Calculated properties

Zr5PtZn4 in P4/mmm; r2SCAN meta-GGA (remark: metallic, and in good metals electrons carry most of the heat); K/μ: 3.41; longitudinal elastic wave velocity (vl): 4.57 km s⁻¹; vt: 2.10 km s⁻¹; Debye velocity: 2.36 km s⁻¹; Debye temp.: 267 K; minimal lattice thermal conductivity (k_min): 0.70 W/(m K)
cubic Cd4Al6MoO16 in I-43m, no. 217, V(O) defect, Wyckoff position 24g (0.14, 0.14, 0.57), chemical potential limit giving the lowest defect formation energy; r2SCAN with HSE06 band edges (remark: further charges may be stable); formation energy E_f of the defect with charge +2 for a Fermi level at the top of the valence band: -3.14 eV; formation energy E_f of the defect with charge +1 for a Fermi level at the top of the valence band: -0.24 eV; formation energy E_f of the defect with charge 0 for a Fermi level at the top of the valence band: 2.95 eV
TaCo2 in I4/mmm; PET-OMat-S (machine-learned potential); cell volume per atom: 13 Å3/atom [experimental value: TaCo2 (Fd-3m): volume = 12.59 Å³/atom (diffraction)]
GePb3 in Pmmn; r2SCAN meta-GGA; lattice parameter a: 4.651 Å; lattice parameter b: 9.422 Å; unit cell dimension c: 6.718 Å; ρ_calc: 7.833 g/cm^3; ⟨dNN⟩: 2.753 Å
GaV3O8 in Cm; PBEsol+U (remark: has imaginary modes); high-frequency dielectric constant: 8.45; optical index n: 2.91; optical birefringence: 0.443; below-gap reflectance: 0.238; optical polarizability: 23.2 Å³ per formula unit; highest longitudinal-optic (LO) polar mode frequency: 969 cm^-1
monoclinic YAu4Ga in P2/m, no. 10; r2SCAN meta-GGA; L* (CIELAB colour): 86; CIE a*: -1; CIELAB b* (+ yellow, − blue): 8; C*: 8
monoclinic Y2Hf2N3 in C2/m, no. 12, N diffusing interstitially, path: the easiest; r2SCAN on a learned potential's paths; E_mig: 0.54 eV
cubic MnAl2Te4 in Fd-3m, no. 227; r2SCAN+rVV10; dNN(Mn–Te): 2.70 Å; dNN(Al–Te): 2.80 Å
rhombohedral NiPt2Zn4 in R-3m, no. 166; r2SCAN meta-GGA (remark: metallic, and in good metals electrons carry most of the heat); K/μ: 6.06; longitudinal elastic wave velocity (vl): 3.97 km s⁻¹; vt: 1.46 km s⁻¹; Debye velocity: 1.66 km s⁻¹; Debye temp.: 202 K; minimal lattice thermal conductivity (k_min): 0.64 W/(m K)
tetragonal MgV2Rh3 in P4/mmm, no. 123; r2SCAN meta-GGA; ρλ along the worst axis: 15.7 ×10⁻¹⁶ Ω m²
hexagonal LuAgSn in P6_3mc, no. 186; r2SCAN meta-GGA; ρλ along the worst axis: 113 ×10⁻¹⁶ Ω m²
RbCdFe2Br8 in C2/m; r2SCAN+U+rVV10; electronic density of states at the Fermi level N(EF): 0.47 per eV per atom
tetragonal ZrNi4As2 in P4_2/mnm, no. 136; r2SCAN meta-GGA; cell volume per atom: 13 Å3/atom
orthorhombic Hf2As in Pnnm, no. 58; r2SCAN meta-GGA; 5d-projected local density of states at the Fermi level per eV per hafnium atom: 0.68; 4s-projected local density of states at the Fermi level per eV per arsenic atom: 0.010; 4p-projected local density of states at the Fermi level per eV per arsenic atom: 0.065
C4H8N2O3 in P21; r2SCAN+rVV10; elastic modulus c44: 14.7 GPa; elastic modulus c55: 13.5 GPa; elastic modulus c66: 5.8 GPa; elastic modulus c15: -11.3 GPa; elastic modulus c25: -0.3 GPa; elastic modulus c35: -17.8 GPa
trigonal BaOs2O6 in P-31m, no. 162; SevenNet-l3i5 (machine-learned potential) (remark: without LO-TO splitting); highest-frequency Γ mode without LO–TO splitting: 659 cm^-1
orthorhombic Mg2Hf3Zn2 in Cmmm, no. 65; r2SCAN meta-GGA; spectral width of the hyperbolic regime: 0.00 eV; average interband ε₂ between 800 and 2500 nm: 54
rock-salt CaTe, (210) facet, terminated by a half-occupied layer of CaTe over CaTe; r2SCAN+rVV10; mean tensile surface stress (τ11 + τ22)/2: 0.5 N/m
orthorhombic Ba2CaF6 in Immm, no. 71, H(i) defect, at the chemical potential limit most favorable to the defect; r2SCAN with HSE06 band edges; defect formation energy at mid-gap: 0.71 eV
tetragonal Mg30CdZnO32 in P4/mmm, no. 123, T/K = 600; r2SCAN meta-GGA; intragranular κ_lat along the a axis (grain size 100 nm): 6.7 W/(m K); κL along b in a single 100 nm grain: 6.7 W/(m K); single-grain lattice thermal conductivity κl (c axis, 100 nm grain): 6.4 W/(m K)
bilayer with ZrSSe on top of PtTeS; r2SCAN+rVV10; binding energy per unit area: 14.7 meV/Å²; interlayer distance d: 3.31 Å; interlayer dipole step: -0.0811 eV
Nb4B2SnS in P-6m2; rVV10; DOS within ~0.2 eV of EF: 0.412 states/eV per atom
Na6NpO6 in R-3; r2SCAN meta-GGA; conduction-band effective mass: 12.00 m₀
tetragonal NiRh4 in I4/m, no. 87; r2SCAN meta-GGA; local magnetic moment on Ni: 0.88 μ_B; local magnetic moment on Rh: 0.24 μ_B
Ag4AuGa4 in I4/mmm; r2SCAN meta-GGA; 4d-projected local density of states at the Fermi level per eV per silver atom: 0.062; 5d-projected local density of states at the Fermi level per eV per gold atom: 0.091; 4s-projected local density of states at the Fermi level per eV per gallium atom: 0.15; 4p-projected local density of states at the Fermi level per eV per gallium atom: 0.33
monoclinic WO(P2O7) in C2/m, no. 12, (201) facet, terminated by O over 2 O, P (out of OP), a half-occupied layer of W, O (out of OP), 2 O and O, from the bulk band edges; r2SCAN+rVV10; E_vac − E_VBM: 7.9 eV
tetragonal Ta5W4Ru in P4/mmm, no. 123, 99Ru Mössbauer spectroscopy; r2SCAN meta-GGA; isomer shift at Ru nuclei with respect to a metallic Ru absorber: -0.05 mm/s; electric quadrupole interaction parameter eQV_zz for ruthenium: -0.51 mm/s; Ru-site Vzz: -6.52 ×10²¹ V/m²; η of the EFG at Ru: 0.00
Ho(TeO3)Cl in Pnma, at 300 K; r2SCAN meta-GGA; cubic anharmonic force as a percentage of the harmonic force at classical thermal displacements: 16; percentage contribution of four-phonon processes to the scattering of heat-carrying phonons: 21; tunnelling contribution as a percentage of thermal conductivity: 13
rhombohedral CsBiCo2Cl8 in R-3, no. 148; r2SCAN+U+rVV10; dNN(Co–Cl): 2.20 Å; dNN(Bi–Cl): 2.72 Å; dNN(Cs–Cl): 3.67 Å
rhombohedral FeC4O4·2H2O in R-3, no. 148; r2SCAN+U+rVV10; m* of holes parallel to the (001) plane: 2.3 m₀; c-axis hole effective mass: 2.4 m₀
rhombohedral PuI2F in R3m, no. 160; r2SCAN+rVV10; Pu-projected spin moment magnitude from a calculation with spin-orbit coupling: 4.33 μ_B; net spin moment with SOC: 4.85 μB per formula unit
HfSi2GeO8 in Cmmm; r2SCAN meta-GGA; hole effective mass mh* harmonically averaged over directions: 1.609 m₀